rhombohedral NiPdSi4 (space group R-3m, rhombohedral) was studied in LAK, where its density of states within about 0.2 eV of the Fermi level equals 0.309 states/eV per atom. tetragonal Hf2Ge (space group I4/mcm, tetragonal) ((001)-plane biaxial strain: -1.2%) was studied in BLYP (remark: doubtful: the k-mesh, or the interpolation on it, may be too coarse), where its density of states within about 0.2 eV of the Fermi level equals 0.452 states/eV per atom. Within PBEsol, cubic Mo2NbTa (space group Fm-3m, cubic) is found to have a density of states within about 0.2 eV of the Fermi level of 0.587 states/eV per atom, a mean Fermi velocity of 8.029 10⁵ m/s, a Drude plasma energy (mean over directions) of 8.257 eV and a resistivity times mean free path, ρλ (mean over directions) of 6.491 10⁻¹⁶ Ω m². trigonal NbZrN (space group P3m1, trigonal) (in the unit cell of ZrWN) was studied in LDA, where its density of states within about 0.2 eV of the Fermi level equals 0.434 states/eV per atom and its mean Fermi velocity equals 3.487 10⁵ m/s. Within LDA, cubic SnAg3 (space group Pm-3m, cubic) is found to have a density of states within about 0.2 eV of the Fermi level of 0.285 states/eV per atom. trigonal AuIn2P3 (space group P3m1, trigonal) was studied in LDA, where its density of states within about 0.2 eV of the Fermi level equals 0.497 states/eV per atom. Within revPBE, rutile-type OsO2 (ε_biax = +3% in the (001) plane, all other strains zero) is found to have a density of states within about 0.2 eV of the Fermi level of 0.579 states/eV per atom. Within PBE, rhombohedral MoVHfC2 (space group R3m, rhombohedral) (in the unit cell of TiVMoC2) is found to have a density of states within about 0.2 eV of the Fermi level of 0.316 states/eV per atom. Within PBEsol, tetragonal Ru2CaGe2 (space group I4/mmm, tetragonal) is found to have a density of states within about 0.2 eV of the Fermi level of 0.478 states/eV per atom, a shear modulus (Hill average) of 52.07 GPa, a Young's modulus (Hill average) of 136.0 GPa, an elastic constant C11 of 188.2 GPa, an elastic constant C12 of 70.19 GPa and an elastic constant C13 of 92.66 GPa. bcc Li was studied in PBEsol, where its density of states within about 0.2 eV of the Fermi level equals 0.481 states/eV per atom, its mean Fermi velocity equals 8.367 10⁵ m/s, its Drude plasma energy (mean over directions) equals 6.710 eV and its resistivity times mean free path, ρλ (mean over directions) equals 9.442 10⁻¹⁶ Ω m². Experimentally, it has a plasma energy of 6.4 eV (by fitting optical data). trigonal NbHfN2 (space group P3m1, trigonal) was studied in LAK, where its density of states within about 0.2 eV of the Fermi level equals 0.623 states/eV per atom and its mean Fermi velocity equals 2.943 10⁵ m/s. CrB-type NbB was studied in r2SCAN, where its density of states within about 0.2 eV of the Fermi level equals 0.224 states/eV per atom, its mean Fermi velocity equals 6.160 10⁵ m/s, its Drude plasma energy (mean over directions) equals 4.930 eV and its resistivity times mean free path, ρλ (mean over directions) equals 14.12 10⁻¹⁶ Ω m². Within PBE, rhombohedral CrNb4CN4 (space group R3m, rhombohedral) is found to have a density of states within about 0.2 eV of the Fermi level of 0.427 states/eV per atom, a spin polarisation near the Fermi level of -11.40 % and a largest spin moment on one atom of 2.063 μB. body-centered tetragonal In (uniaxial ε_[100] = +2.4%, ε⊥ = 0) was studied in PBE+D3, where its density of states within about 0.2 eV of the Fermi level equals 0.462 states/eV per atom, its mean Fermi velocity equals 14.38 10⁵ m/s, its Drude plasma energy (mean over directions) equals 10.20 eV, its resistivity times mean free path, ρλ (mean over directions) equals 7.319 10⁻¹⁶ Ω m² and its uniaxial stress, positive in tension equals 0.984 GPa. In experiments on unstrained In (I4/mmm), the plasma energy is 10.9 eV (unrestricted Drude plus two-Lorentz fit). tetragonal HfZrC2 (space group P4/mmm, tetragonal) (in the unit cell of ZrTaC2) was studied in LDA, where its density of states within about 0.2 eV of the Fermi level equals 0.136 states/eV per atom. hexagonal TaC2 (space group P6/mmm, hexagonal) (in the unit cell of TaB2) was studied in revPBE, where its density of states within about 0.2 eV of the Fermi level equals 0.482 states/eV per atom, its mean Fermi velocity equals 7.924 10⁵ m/s, its Drude plasma energy (mean over directions) equals 10.08 eV, its Drude plasma energy (in the basal plane) equals 10.32 eV, its Drude plasma energy (along c) equals 9.588 eV and its resistivity times mean free path, ρλ (mean over directions) equals 4.368 10⁻¹⁶ Ω m². Within PBE, rhombohedral CoPtO2 (space group R-3m, rhombohedral) (ε_biax = +4.5% in the (0001) plane, all other strains zero) is found to have a density of states within about 0.2 eV of the Fermi level of 0.176 states/eV per atom and a mean Fermi velocity of 5.906 10⁵ m/s. orthorhombic SnIn3Au4 (space group Pmm2, orthorhombic) (ε_biax = +3% in the (010) plane, all other strains zero) was studied in PBEsol (remark: doubtful: the k-mesh, or the interpolation on it, may be too coarse), where its density of states within about 0.2 eV of the Fermi level equals 0.326 states/eV per atom. Within PBEsol+D3(BJ), cubic ZnAg2Ge (space group F-43m, cubic) (in the unit cell of Li2ZnGe) is found to have a density of states within about 0.2 eV of the Fermi level of 0.403 states/eV per atom and a mean Fermi velocity of 7.180 10⁵ m/s. tetragonal AlCoRhHf (space group P4mm, tetragonal) was studied in PBEsol, where its density of states within about 0.2 eV of the Fermi level equals 0.528 states/eV per atom, its mean Fermi velocity equals 3.616 10⁵ m/s, its shear modulus (Hill average) equals 63.05 GPa, its Young's modulus (Hill average) equals 170.3 GPa, its elastic constant C11 equals 230.5 GPa and its elastic constant C12 equals 178.9 GPa. delta-Al3Ni2 was studied in LDA, where its density of states within about 0.2 eV of the Fermi level equals 0.256 states/eV per atom. The (101) surface of CuO (space group P42/mmc) (5.1 Å film) was studied in PBE, where its density of states within about 0.2 eV of the Fermi level equals 0.665 states/eV per atom. Within r2SCAN, NbCrN2 (space group Pmm2) is found to have a density of states within about 0.2 eV of the Fermi level of 0.454 states/eV per atom and a mean Fermi velocity of 2.741 10⁵ m/s. Within AM05, CaCu5-type YCu5 (space group P6/mmm) is found to have a density of states within about 0.2 eV of the Fermi level of 0.502 states/eV per atom. hexagonal SnNi3 (space group P6_3/mmc, hexagonal) was studied in r2SCAN (remark: doubtful), where its density of states within about 0.2 eV of the Fermi level equals 0.569 states/eV per atom. cubic AgMo3 (space group Pm-3m, cubic) was studied in LDA, where its density of states within about 0.2 eV of the Fermi level equals 0.612 states/eV per atom and its mean Fermi velocity equals 6.289 10⁵ m/s. Within PBEsol, fluorite-type CoSi2 (space group Fm-3m) (+1.5% uniaxial strain along [001], other dimensions held) is found to have a density of states within about 0.2 eV of the Fermi level of 0.346 states/eV per atom, a mean Fermi velocity of 7.411 10⁵ m/s, a Drude plasma energy (mean over directions) of 6.378 eV, a Drude plasma energy (in the basal plane) of 6.350 eV, a Drude plasma energy (along c) of 6.436 eV and a resistivity times mean free path, ρλ (mean over directions) of 9.344 10⁻¹⁶ Ω m². In experiments on unstrained CoSi2 (Fm-3m), the plasma energy is 5.8 eV (optical). Within PW91, cubic TiC is found to have a density of states within about 0.2 eV of the Fermi level of 0.147 states/eV per atom. Within PBE, GdSeS (space group P4/nmm) (remark: doubtful) is found to have a density of states within about 0.2 eV of the Fermi level of 0.351 states/eV per atom and a spin polarisation near the Fermi level of -50.73 %. cubic SnAuLi2 (space group F-43m, cubic) (at 16 gigapascals) was studied in WC, where its density of states within about 0.2 eV of the Fermi level equals 0.215 states/eV per atom and its mean Fermi velocity equals 11.55 10⁵ m/s. tetragonal AlSc2C2 (space group I4/mmm, tetragonal) was studied in r2SCAN, where its density of states within about 0.2 eV of the Fermi level equals 0.510 states/eV per atom, its Drude plasma energy (mean over directions) equals 4.449 eV, its Drude plasma energy (in the basal plane) equals 4.536 eV, its Drude plasma energy (along c) equals 4.271 eV, its resistivity times mean free path, ρλ (mean over directions) equals 11.63 10⁻¹⁶ Ω m² and its resistivity times mean free path, ρλ (in the basal plane) equals 12.31 10⁻¹⁶ Ω m². Within PBEsol, orthorhombic Pd2GeSi (space group Pmm2, orthorhombic) is found to have a density of states within about 0.2 eV of the Fermi level of 0.243 states/eV per atom, a mean Fermi velocity of 7.426 10⁵ m/s, a shear modulus (Hill average) of 46.58 GPa, a Young's modulus (Hill average) of 127.2 GPa, a Drude plasma energy (mean over directions) of 5.431 eV and a resistivity times mean free path, ρλ (mean over directions) of 15.19 10⁻¹⁶ Ω m².